crystal & space group & system & experiment & functional & remark & result \\
\hline
CeMgPd & P-62m & - & - & r2SCAN meta-GGA & - & ρ_calc 6.44 g cm⁻³ \\
SiSSe & #46 & +2% (010) biaxial strain & - & HSE06+BSE & - & electron–hole binding energy of the lowest direct excitonic state 1.105 eV; refractive index at 589 nm including excitonic effects 2.243 \\
Ba2P & Fm-3m & - & - & r2SCAN+rVV10 & - & formation energy from the elements -1.04 eV per atom \\
LaPO4 & #180 & - & - & r2SCAN meta-GGA & - & B/G ratio 2.12; longitudinal acoustic velocity 6.33 km s⁻¹; v_t 3.40 km s⁻¹; v_m 3.80 km s⁻¹; T_Debye 446 K; κ_ph,min 1.1 W m-1 K-1 \\
Hf3FeGa3Ge2 & #189 & - & - & r2SCAN meta-GGA & - & cell volume per atom 16.5 A^3/atom \\
RhPtAgSn & #216 & - & - & r2SCAN meta-GGA & - & D(E_F) 0.64 per eV per atom \\
BaSi2P2 & #105 & holes in the valence band & - & r2SCAN+SOC & The undoped crystal's own electrons and holes change the coefficient by 10 μV/K or more up to 10¹⁸ per cm³ at 900 K, and the second set's often at heavier doping and lower temperature too. Those values hang on the gap, and on giving electrons and holes the same relaxation time. r2SCAN usually makes a gap too narrow. HSE06 gives these bands a gap of 1.33 eV & maximum power factor divided by relaxation time at 300 K 2.2 ×10¹⁰ W/(m K² s); maximum power factor divided by relaxation time at 600 K 6.4 ×10¹⁰ W/(m K² s); maximum power factor divided by relaxation time at 900 K 12 ×10¹⁰ W/(m K² s) \\
LuV2 & #191 & - & - & HSE12s & - & mean density of states in a window of roughly ±0.2 eV centred on E_F 0.564 states/eV per atom; mean magnitude of the group velocity on the Fermi surface 4.289 10⁵ m/s \\
ordered Si0.5Ge0.5 & #156 & 3 GPa & - & r2SCAN meta-GGA & - & frequency of the lowest Γ-point optical mode (negative values denote imaginary frequencies) 61.19 cm⁻¹ \\
SiSe2 & #14 & - & - & r2SCAN+rVV10 & - & in-plane effective electron mass m*_e,∥ 0.44 m₀; electron density-of-states effective mass 1.1 m₀; CB effective density of states at 300 K 3e+19 cm^-3; energy separation to the next conduction band 0.00 eV; hole eff. mass 2.2 m₀; in-plane effective mass of holes 1.5 m₀ \\
Ba2SrCaTe4 & P2/m & - & - & SCAN & doubtful & electron effective mass 0.37 m₀ \\
La2In3Si2 & #12 & - & - & r2SCAN meta-GGA & - & La-site V_zz 3.80 ×10²¹ V/m²; EFG asymmetry (La) 0.16; abs(C_Q) for La 18.9 MHz; highest zero-field quadrupole resonance frequency of the La nuclei 4.04 MHz; Si-site V_zz -1.81 ×10²¹ V/m²; EFG asymmetry (Si) 0.93 \\
BaRu2Xe5F22 & Fmmm & - & - & r2SCAN meta-GGA & - & stiffness coefficient c44 8.6 GPa; stiffness coefficient c55 9.4 GPa; stiffness coefficient c66 -0.1 GPa \\
Ta2O5(110) (C2/c) contacted by W2C(010) (Pbcn) & - & - & - & r2SCAN+rVV10 with HSE06 band edges & this method failed a lab check: a barrier's change between two metals on one substrate & Schottky barrier to the conduction band 0.73 eV; Schottky barrier to the valence band 3.95 eV \\
GaAl3O6 & R-3 & - & GaAl3O6 (alloy, R-3c): band gap 7.88 eV (film, XPS energy-loss onset) & GW (G0W0@r2SCAN) & - & computed minimum direct energy gap 8.25 eV; quasiparticle renormalization factor Z at the VBM 0.81; quasiparticle renormalization factor Z at the CBM 0.86; bandgap calculated with spin–orbit coupling (SOC) 8.19 eV; computed lowest direct bandgap including spin-orbit interaction 8.24 eV \\
Sc2Nb2F13 & P-1 & (110) surface & - & r2SCAN meta-GGA & - & surface formation energy 0.63 J/m^2 \\
WRuIrCo & #47 & - & - & DFT (PBEsol) & - & bulk resistivity at room temperature 9.8 uOhm cm \\
K8AlSb4 & #227 & - & - & r2SCAN+rVV10 & - & occupied Sb 5p band centre relative to E_F -0.77 eV \\
KYTe2 & #166 & - & - & Boltzmann equation in r2SCAN+rVV10 & - & κ_L,max/κ_L,min at 300 K (r2SCAN, BTE) 1.74; 300 K lattice thermal conductivity (LTC) in the lowest-κ direction from r2SCAN Boltzmann transport calculations 2.42 W m-1 K-1; mode-averaged phonon linewidth normalized by frequency at 300 K in r2SCAN with van der Waals corrections 1.3 %; direction-averaged lattice contribution to the thermal conductivity at 300 K from Boltzmann transport theory at the r2SCAN level 3.61 W m-1 K-1 \\
MgNiMnF6 & #163 & - & - & r2SCAN+U shifted to the HSE06 gap & - & ordinary-ray index of refraction at a wavelength of 589 nm 1.50; refractive index at 589 nm for light polarized along c 1.48 \\
BaMgMoF7 & P21/c & - & - & r2SCAN+U & - & electron density-of-states effective mass 27 m₀; CB effective density of states at 300 K 3.6e+21 cm^-3; energy of the next same-spin conduction band above the lowest conduction band 0.00 eV; density-of-states mass m_d* for holes 35 m₀; N_v at 300 K 5.2e+21 cm^-3; VB1–VB2 splitting in the spin channel of the VBM 0.00 eV \\
InGaO3(0001) (P63/mmc)/GaN(0001)A (P63mc) & - & - & - & r2SCAN+rVV10 with HSE06 band edges & - & hole barrier from InGaO3 into GaN -0.393 eV; electron barrier from GaN into InGaO3 -0.295 eV \\
Sn on a Ga2AsP(001) substrate & - & - & - & r2SCAN meta-GGA & - & interfacial energy 0.40 J/m^2 \\
ordered K1.25Na0.75MoO4 & #1 & Mg incorporated on the Na sublattice, Wyckoff position 1a (0.7, 0.36, 0.08) & - & r2SCAN with HSE06 band edges & further charges may be stable & free-to-bound emission linewidth at 300 K (hole capture in charge state 0) 0.75 eV \\